First-principles data

| Formula | Space group | Case | experiment | Theory | Remark | Result |
|---|---|---|---|---|---|---|
| Ag4ScY | C2/m, No. 12 | - | - | r²SCAN | - | stiffness coefficient c46 -13.0 GPa |
| Ga4RuNi2Sr | R-3m, No. 166 | - | - | r²SCAN | - | absorption cross section per unit volume of a small sphere in water from 400 to 700 nm 21 μm²/μm³; absorption cross section per unit volume of a small sphere in water from 700 to 1350 nm 5.3 μm²/μm³ |
| C8H10Ag2N6O4S | C2/c | - | - | r2SCAN+rVV10 | - | stiffness coefficient c11 47.3 GPa; stiffness coefficient c12 20.0 GPa; stiffness coefficient c13 25.8 GPa; stiffness coefficient c22 33.0 GPa; stiffness coefficient c23 25.0 GPa; stiffness coefficient c33 38.7 GPa |
| SnScN | P-6m2, No. 187 | - | - | rMS-RPBEl | - | N(E) within ~0.2 eV of EF 0.249 states/eV per atom |
| GaPdZr | Cm, No. 8 | - | - | HSE | - | volume 17.1 Å³/atom |
| Sc2CoAsI2 | P3m1, No. 156 | - | - | HSE | - | computed band gap Eg 1.27 eV |
| rock-salt silver chloride | Fm-3m, No. 225 | (311) face, outermost layer half a layer of Ag, subsurface Cl, from the bulk band edges | AgCl (Fm-3m): surface electron affinity 3 eV | HSE | - | conduction band minimum below the vacuum level 4.68 eV |
| SnMn3 | P63/mmc, No. 194 | - | ordered moment 3 μB (hexagonal, AB-stacked breathing kagome, for Mn, neutron diffraction) | GGA-PBEsol | - | m_spin(Mn) 1.81 Bohr magnetons |
| Pd2Rh2Nb | Cmcm, No. 63 | - | - | r²SCAN | - | position of the reflectivity dip 650 nm; reflectance at the dip 62 % |
| Cu2FeSc2O6 | P2/m | - | - | r2SCAN+U | - | volume 11.9 Å³/atom |
| TlGeTe3 | P-31m, No. 162 | - | - | rev-vdW-DF2 | - | computed band gap Eg 0.00 eV |
| ThLi2K2S4 | C2/m, No. 12 | (010) face, 8.2 Å film | - | PET-MAD-S 1.6 (machine-learned potential) | - | surface energy 0.79 J/m2 |
| InZn2AgTe4 | I-4, No. 82 | - | - | an optimally tuned hybrid with spin-orbit coupling | - | computed band gap Eg 1.35 eV |
| RuI3Cl | Cmcm, No. 63 | - | - | r2SCAN+rVV10 | - | abs(m_spin) on Ru (SOC) 1.05 Bohr magnetons |
| Co3V | P63/mmc, No. 194 | - | - | vdW-DF2 | - | ΔEf -0.16 eV per atom |
| Pt3Te4 on Ge(111) | - | - | - | r²SCAN | - | areal energy density of the interface -0.09 J/m2 |
| NaV3P3O12 | Ima2, No. 46 | - | - | r2SCAN+U | - | Weiss temperature 96 K |
| V5TiSb2 | P-4m2, No. 115 | neutral vacancy on the vanadium sublattice (site 1 of 2), 32-atom cell, from the pure elements | - | DFT-LDA | doubtful: it includes the strain energy of another functional's geometry | defect formation enthalpy ΔHf 1.68 eV |
| Al2GaAg | R-3m, No. 166 | - | - | r²SCAN | - | ρ × λ (worst axis) 11.4 ×10⁻¹⁶ Ω m² |
| FeLiKCl4 | P21, No. 4 | - | - | HSE | - | computed band gap Eg 3.89 eV |
| ZnMg3CsP3 | Pmm2, No. 25 | - | - | r²SCAN | - | energy above the ground-state hull 7 meV per atom; E_coh 2.90 eV per atom; ρ 3.12 g/cc |
| C4H4Al2Br6N2 | P21/c, No. 14 | - | - | r2SCAN+rVV10 | - | computed band gap Eg 2.16 eV |
| GeTe2 | I-42d | - | - | HSE06 + spin-orbit coupling | - | σ/τ (undoped, 300 K) 9.7e-06 ×10¹⁸ per Ω m s; σ/τ (undoped, 600 K) 0.0099 ×10¹⁸ per Ω m s; σ/τ (undoped, 900 K) 0.14 ×10¹⁸ per Ω m s |
| CsScS2O8 | P-3m1, No. 164 | - | CsScS2O8 (trigonal, anhydrous alum type, P321): density 3.065 g/cm³ (293 K, pycnometry) | r2SCAN+rVV10 | - | ρ 3.08 g/cc; E_hull (compound itself excluded from the hull) 13 meV per atom; E_coh 5.08 eV per atom |
| CaSr2 | I4/mmm, No. 139 | - | - | r²SCAN | - | computed band gap Eg 0.00 eV |
| Ba8Te4Se3S | R-3m | at 600 K | - | r2SCAN+rVV10 | - | median MFP of heat-carrying phonons 16 nm; median group velocity of heat-carrying phonons 1.6 km/s; median relaxation time τ of the heat carriers 9.5 ps |
| NiHfAs | P63/mmc, No. 194 | - | - | HSE | - | computed band gap Eg 0.00 eV |
| W2CrIr9 | P4/mmm | - | - | r²SCAN | - | Fermi-level DOS projected onto W 5d orbitals (per eV per W atom) 0.35; Fermi-level DOS projected onto Cr 3d orbitals (per eV per Cr atom) 1.04; Fermi-level DOS projected onto Ir 5d orbitals (per eV per Ir atom) 0.43 |
| YMoN3 | C2/c | at 300 K | - | r²SCAN | - | median MFP of heat-carrying phonons 29 nm; median group velocity of heat-carrying phonons 3.0 km/s; median relaxation time τ of the heat carriers 9.1 ps |
| 2H-SnS2 | P-3m1 | - | formation enthalpy -40 kcal/mol (berndtite) | vdW-DF-cx | - | ΔEf -0.45 eV per atom |
| Al4ScN5 | I-4m2, No. 119 | - | Al0.8Sc0.2N (wurtzite, P63mc): refractive index 2.124 (film, at 1550 nm, in the basal plane, prism coupling) | GGA-PBEsol | - | minimum optical phonon frequency ω_min at the Γ point (imaginary modes negative) 141.5 1/cm; average electronic part of the relative permittivity 5.208; κl,avg (300 K) 94.40 W/m-K; κph(300 K) perpendicular to the c axis 121.1 W/m-K; κl,avg (300 K, no isotope scattering) 94.49 W/m-K; zero-frequency electronic refractive index (directional average) 2.282 |
| ZrCaGeO5 | P-1, No. 2 | (10-2) face, outermost layer O, subsurface O and O, from the bulk band edges | - | r²SCAN | - | conduction band minimum below the vacuum level 3.59 eV |